Computed values

Calculations on ScInO3 in R-3 (-0.5% biaxial strain in the (0001) plane) with DFT-PBEsol yield a static ε_r of 13.3.
Calculations on Ga substituting for Pd (Ga_Pd) in AuPdSn2 in P-3m1, trigonal (1/9 substitution) with DFT-PBE yield a unit cell dimension a of 4.264 Å, a length of lattice vector c of 5.669 Å, an average of the 8 shortest interatomic distances from the doping site of 2.849 Å and a change in cell volume per atom of 1.099 %.
With r²SCAN, from the optical spectrum, we obtain for MoNiP in P-62m, hexagonal an ω_p,intra of 2.63 eV.
With r²SCAN+rVV10, we obtain for CaPtF6 in P-31c a density of 5.12 g cm⁻³, a formation energy with respect to competing phases of -80 meV per atom and an atomisation energy per atom of 4.31 eV atom⁻¹. As measured, CaPtF6 (LiSbF6 type, R-3) has a density of 4.86 g/cm³ (powder).
With DFT-PBEsol, we obtain for zinc-blende CdS (+3% equibiaxial strain in (001)) a theoretical electronic band gap of 0.84 eV. Experimentally, unstrained CdS (sphalerite, F-43m) has a band gap of 2.42 eV (298 K).
Calculations on Si2ON2 in Cmc21 with DFT-r2SCAN yield a ⟨ħω_LO⟩ of 117 meV.
Calculations on BiSbI2 in C2/m with DFT-HSE06 yield a theoretical electronic band gap of 1.25 eV.
Calculations on KAsF6 in P3m1, trigonal with r²SCAN+rVV10 (remark: without LO-TO splitting) yield a highest Γ-point phonon frequency of 691 1/cm. In experiments on KAsF6 (R-3), the highest zone-centre phonon is 703 cm⁻¹ (powder, infrared absorption).
With DFT-PBEsol, we obtain for VNb2CN2 in P-6m2, hexagonal (in the unit cell of TaNb2CN2) a ρ(300 K) of 22.0 μΩ-cm.
With DFT-r2SCAN, we obtain for BaSr2TiO5 in Immm, orthorhombic a magnetization M of 0.00 Bohr magnetons per atom.
Calculations on YSe in R3m with DFT-r2SCAN yield a formation energy with respect to competing phases of 10 meV per atom and an electronic DOS g(E_F) of 0.21 per eV per atom.
Calculations on ZrBrCl in Pm with r²SCAN+rVV10 yield a density of 4.88 g cm⁻³, a formation energy with respect to competing phases of 5 meV per atom and an atomisation energy per atom of 4.70 eV atom⁻¹.
Calculations on TaO2Br in Cmcm with HSE06+D3 yield a theoretical min. direct gap of 2.81 eV, a density of 7.29 g cm⁻³ and a formation energy with respect to competing phases of -23 meV per atom.
With DFT-HSE06, we obtain for KSi3AsSe5 in P1 a theoretical electronic band gap of 2.43 eV.
Calculations on K2MgPdF6 in I4/mmm (no spin) with rev-vdW-DF2 yield a ΔE_f of -2.64 eV atom⁻¹.
Calculations on In3GaN4 in R-3m, rhombohedral with PBE0 yield a theoretical direct band gap of 2.028 eV.
Calculations on In2NbMoS4 in Pmm2 with vdW-DF3-opt2 yield an atomic volume of 20.5 A^3/atom.
With DFT-r2SCAN, we obtain for Li11BiO8 in C2/m, monoclinic a ΔE_f of -1.86 eV atom⁻¹.
With DFT-r2SCAN, we obtain for ThOsIrP2 in P4/nmm, tetragonal a density of 13.42 g cm⁻³, a formation energy with respect to competing phases of -39 meV per atom, an atomisation energy per atom of 6.63 eV atom⁻¹ and an electronic DOS g(E_F) of 0.50 per eV per atom.
Calculations on BiMnO3 in C2/c, monoclinic (transition: Curie) with r²SCAN+U fit to orders yield a MFA Curie temperature from a fit to different magnetic orderings of 405 K, a Curie-Weiss temperature from energy mapping of 405 K, a spin-wave bandwidth (total-energy mapping method) of 106 meV and a spin-wave stiffness constant from a fit to the energies of magnetic configurations of 103 meV Å². Measurements on BiMnO3 (monoclinic distorted perovskite) find a Curie-Weiss temperature of 130 K (magnetic susceptibility).
Calculations on Ag3Pd in Pm-3m with DFT-PBEsol yield a density of 11.13 g cm⁻³, an average distance from each atom to its closest neighbor of 2.830 Å, a unit cell dimension a of 4.003 Å, an average bond length from Ag to its 12 closest atoms of 2.830 Å and an average bond length from Pd to its 12 closest atoms of 2.830 Å.
Calculations on a sheet of ZrSnS4 in P2/m (2 layers) with PBE+D3(BJ) yield a cleavage energy E_cl of 0.37 J m⁻².
With DFT-r2SCAN, we obtain for BaH(NH2) in C2/m an atomic volume of 15.4 A^3/atom.
Calculations on SrPdCd2 in Cmcm, orthorhombic with DFT-r2SCAN yield a hyperbolic bandwidth of 0.00 eV, a metric chroma (C*) of 12, a lightness in CIE L*a*b* colour space of 84, a CIELAB red–green component of 4, a CIELAB yellow-blue coordinate b* of 12 and a minimum plasma frequency over polarization directions of 3.60 eV.